crystal & symmetry & case & method & remark & ω$_{max}$(Γ) [cm-1] & experiment \\
\hline
TaNiSi & F-43m, no. 216 & at 20 gigapascals & DFT-PBEsol & without LO-TO splitting & 360 & - \\
Ba$_2$CuO$_6$Te & C2/m, No. 12 & - & MS2 & without LO-TO splitting & 688 & - \\
NdCuOTe & P4/nmm, no. 129 & - & DFT-r2SCAN & without LO-TO splitting & 459 & - \\
C$_5$H$_9$N$_2$O$_8$Y & C222$_1$, no. 20 & - & r2SCAN+rVV10 & without LO-TO splitting & 3463 & - \\
LuCoPO & P4/nmm, no. 129 & - & DFT-r2SCAN & without LO-TO splitting & 574 & - \\
Li2ZrF6 & P-31m & - & SCAN & without LO-TO splitting & 583 & - \\
CrFeB$_2$ & Amm2, no. 38 & - & SevenNet-l3i5 (machine-learned potential) & without LO-TO splitting & 772 & - \\
tellurium & R-3, no. 148 & at 0.5 gigapascals & DFT (LDA) & without LO-TO splitting & 126 & Te (crystalline tellurium, P3121) at ambient pressure: highest zone-centre phonon 142 cm⁻¹ (Raman scattering) \\